Computed values

r2SCAN+rVV10 predicts that Ag2AlSbTe4 [I-4, tetragonal] has a field gradient Vzz (Al) of 0.37 ×10²¹ V/m², a field gradient's asymmetry (Al) of 0.00, a quadrupole coupling size (Al) of 1.30 MHz, a highest NQR line (Al) of 0.390 MHz, a field gradient Vzz (Sb) of -1.51 ×10²¹ V/m² and a field gradient's asymmetry (Sb) of 0.00. DFT-HSE06 predicts that HfS2 (hafnium sulfide) [R-3m, rhombohedral] has a calculated least direct gap of 2.77 eV, a calculated band gap with spin-orbit coupling of 1.81 eV and a calculated least direct gap with spin-orbit coupling of 2.77 eV. When HfS2 (1T octahedral layered, P-3m1) is measured, the band gap is 1.96 eV. DFT-r2SCAN predicts that VCo2Ni2 intermetallic [C2/m, monoclinic] has a nearest neighbours (Co–Co) of 2.39 Å, a nearest neighbours (Co–Ni) of 2.45 Å and a nearest neighbours (V–Co) of 2.48 Å. DFT-HSE06 gives Ba6As2PS [P2_1/c, monoclinic] a calculated band gap of 0.00 eV. DFT-r2SCAN predicts that Ge2B2O5 [P1] has a mean phonon frequency (Ge) of 171 cm-1, a mean phonon frequency (B) of 863 cm-1 and a mean phonon frequency (O) of 526 cm-1. r2SCAN+U gives Rb2HgNpBr6 (rubidium mercury neptunium bromide) [R3, rhombohedral] a net magnetic moment of 0.30 μB per atom. DFT-PBEsol predicts that ScCoNiGe2 (scandium cobalt nickel germanide) [I-4m2, tetragonal] has a lowest optical phonon at the zone centre (negative if imaginary) of 128.0 cm⁻¹. DFT (LDA) gives Hf2Pd3Ag [P4mm] a volume of 16.3 Å³ per atom. DFT-r2SCAN predicts that Co4RhIr intermetallic [Immm, orthorhombic] has a states at the Fermi level per eV per atom of its element (Co 3d) of 0.47, a states at the Fermi level per eV per atom of its element (Rh 4d) of 0.40 and a states at the Fermi level per eV per atom of its element (Ir 5d) of 0.43. DFT-r2SCAN gives LuNiOsSi2 (lutetium nickel osmium silicide) [I-4m2, tetragonal] a colour CIELAB (L*) of 78, a colour CIELAB (a*) of -2, a colour CIELAB (b*) of 15 and a colour CIELAB (C*) of 15. r2SCAN+U gives Rb2CrPu3O12 (rubidium chromium plutonium oxide) [C2/m, monoclinic] a formation energy of -2.40 eV per atom. DFT-r2SCAN predicts that Mg4TiZn5 [P4/mmm] has a shear modulus of 31.6 GPa, a Young's modulus of 81.8 GPa, a Poisson ratio of 0.29, a density of 4.66 g/cm³, a hydrostatic bulk modulus of 66.1 GPa and a universal anisotropy index of 4.4.